Simulation summary

Task: estimate the HSE result for the (111) surface of Cs₂KMoF₆ (Fm-3m) (outermost layer half a layer of K, subsurface Cs, from the bulk band edges).
Answer: surface electron affinity -1.30 eV

Q: What does r²SCAN give for HoNi₂Ge₂ (I4/mmm)?
A: The electron occupation of the 4p subshell per germanium atom is 3.1 and the occupied Ge 4p band center relative to the Fermi level is -3.68 eV.

Task: estimate the HSE06+D3 result for AsS₂ (C2/m).
Answer: m_e* 0.56 m₀

Q: What does r2SCAN+D3(BJ) give for the (100) surface of Hg4ZnSe2Te3 (Imm2) (8.9 Å film) (remark: doubtful: it includes the strain energy of another functional's geometry)?
A: The surface energy σ is 0.27 J/m².

Q: What does r2SCAN+rVV10 with HSE06 band edges give for rhombohedral PtCoO₂ (0001) on top of tetragonal Na₄OI₂ (001), fit 2 (remark: this method failed a lab check: a barrier's change between two metals on one substrate)?
A: The electron Schottky barrier is 1.05 eV and the hole Schottky barrier is 2.68 eV.

Task: estimate the GGA-PBEsol result for α-Fe.
Answer: DOS within ~0.2 eV of E_F 0.954 states/eV per atom, average Fermi velocity 4.169 10⁵ m/s, near-E_F spin polarization 43.90 %, highest spin moment of any atom 2.071 Bohr magnetons, magnetocrystalline anisotropy K per atom (K > 0 for an easy axis) 0.000 meV atom⁻¹ and K_MCA (> 0 for an easy axis) 0.000 MJ/m³
In the lab, it shows an ordered moment of 2.2 μB (bcc, for Fe, 0 K, neutron diffraction) and a magnetic anisotropy constant of 0.048 MJ/m³ (298 K).

Q: What does r2SCAN with HSE06 band edges give for the point defect V_N in orthorhombic ZnSiN₂ (Wyckoff site 4a, x = 0.11, y = 0.15, z = 0.41) (remark: further charges may be stable)?
A: The transition level ε(-1/-2) measured from the VBM is 4.66 eV and the transition level ε(-1/-2) measured down from the CBM is 0.19 eV.

Q: What does r²SCAN give for amorphous SiO₂-Ta₂O₅ (29 mol% Ta₂O₅, balance SiO₂) (remark: a learned potential made the glass)?
A: The computed bandgap with tail states is 4.008 eV.

Q: What does r²SCAN give for NbCr₃Ga₂C₂ (P3m1)?
A: The molecular-field ordering temperature is 976 K, the Weiss constant θ is -184 K and the magnon band width is 494 meV.

Task: estimate the r²SCAN result for 24R-SiC.
Answer: energy separation between the two highest valence bands 0.00 eV

Q: What does r²SCAN give for CaGa₆Al₂ (Immm)?
A: The hyperbolic spectral bandwidth Δ(ħω) is 0.00 eV and the average interband dielectric loss factor ε″ over the 800–2500 nm band is 51.

Task: estimate the Stillinger-Weber (force field) result for ZnHgSSe (P3m1) ((10-10) plane strained biaxially by -4.5%, remaining dimensions unchanged).
Answer: total energy per atom referenced to zero strain 51.63 meV atom⁻¹ and avg. in-plane stress (+ = tension) -8.286 GPa

Q: What does r²SCAN give for the neutral point defect V_C in Y₆C₃Te₂ (C2/m) (Wyckoff position 4g (0, 0.33, 0), C-rich limit)?
A: The ΔE_f without atomic relaxation is 2.42 eV and the ΔM_net is 0.4 Bohr magnetons.

Task: estimate the r²SCAN result for CuInHfSe2S (Cmcm).
Answer: m_e* 0.55 m₀

Q: What does r²SCAN give for MoGa (P4/nmm)?
A: The unscreened free-electron (Drude) plasma energy is 4.74 eV, the smallest principal value of unscreened ħω_p is 3.36 eV, the energy of the lowest plasmon mode is 18.90 eV, the fraction of incident sunlight absorbed by an opaque specimen is 47 %, the luminous transmittance of a 10 nm thick film is 17 % and the hyperbolic spectral bandwidth Δ(ħω) is 0.00 eV.

Task: estimate the SevenNet-0 (machine-learned potential) result for CaBeSi₂N₄ (I-4).
Answer: lowest q = 0 optical phonon frequency ν_opt (minus sign if imaginary) -128.2 cm-1

Task: estimate the r²SCAN result for Ti₃AlC (P4/mbm).
Answer: crystallographic density D_x 4.19 g/cm³, decomposition energy (negative if stable) -10 meV atom⁻¹, E_coh 5.72 eV/atom and density of states at the Fermi energy 0.54 per eV per atom

Q: What does r²SCAN give for La₉ScIn₂ (P4/mmm)?
A: The ρλ product along the least favorable axis is 50.9 ×10⁻¹⁶ Ω m².

Task: estimate the r²SCAN result for Sc₄GaGeN₂ (P-6m2).
Answer: hyperbolic spectral bandwidth Δ(ħω) 0.00 eV and average interband dielectric loss factor ε″ over the 800–2500 nm band 27

Task: estimate the r²SCAN result for Tl₄(TeO₃)₃ (P3₁).
Answer: ΔE_f -0.97 eV/atom

Q: What does r²SCAN give for Y₂Rh₃Ir₂B₄ (Fmmm)?
A: The electron occupation of the 2p subshell per boron atom is 2.5 and the occupied B 2p band center relative to the Fermi level is -4.70 eV.

Q: What does HSE06 with spin–orbit coupling give for p-type transport in Y₄TiO₄Se₄ (C2/m)?
A: The (S²σ/τ)_max at room temperature is 13 ×10¹⁰ W/(m K² s), the (S²σ/τ)_max at T = 600 K is 33 ×10¹⁰ W/(m K² s) and the (S²σ/τ)_max at T = 900 K is 45 ×10¹⁰ W/(m K² s).

Task: estimate the GGA-PBEsol result for L12 Pt3Ag (Pm-3m) (-1% uniaxial strain along [110]).
Answer: lowest q = 0 optical phonon frequency ν_opt (minus sign if imaginary) 123.4 cm-1

Task: estimate the AM05 result for Au2Pb (Fd-3m) (-1.5% biaxial strain in the (001) plane).
Answer: atomic volume 20.7 Å^3/atom
As measured, unstrained Au2Pb (Fd-3m) has a volume of 20.75 Å³/atom (diffraction).

Q: What does r²SCAN give for CaSe2 (I4/mcm)?
A: The atomic volume is 24.6 Å^3/atom.

Task: estimate the r²SCAN result for LaScMg₂Ag₄ (R-3m).
Answer: ΔE_f -0.25 eV/atom

Q: What does HSE give for Y₆P₂SeS₃ (C2/m)?
A: The computed E_g is 0.00 eV.

Task: estimate the r2SCAN+rVV10 result for hexagonal WB₂ (0001) deposited on cubic Cr₃Si (111).
Answer: work of separation W_sep 5.49 J/m², smallest cross-interface atomic separation 2.32 Å and contact potential difference Φ(WB₂) − Φ(Cr₃Si) 0.73 eV

Q: What does r²SCAN give for Ca₂Cu₃Ge₅ (Ibam)?
A: The absorption cross section per unit volume of a small sphere in water from 400 to 700 nm is 14 μm²/μm³ and the absorption cross section per unit volume of a small sphere in water from 700 to 1350 nm is 4.9 μm²/μm³.

Task: estimate the r2SCAN with spin–orbit coupling result for conduction-band electrons in tetragonal inverse spinel Zn₂GeO₄.
Answer: (S²σ/τ)_max at T = 600 K 5.9 ×10¹⁰ W/(m K² s) and (S²σ/τ)_max at T = 900 K 11 ×10¹⁰ W/(m K² s)

Task: estimate the r²SCAN result for CsMg2RhSb3O11(OH) (P-1).
Answer: modulus of elasticity in shear 39 GPa and modulus of elasticity 105 GPa

Task: estimate the r²SCAN result for BaAgPdF₆ (P1) (remark: without LO-TO splitting).
Answer: top zone-centre optical mode 522 cm-1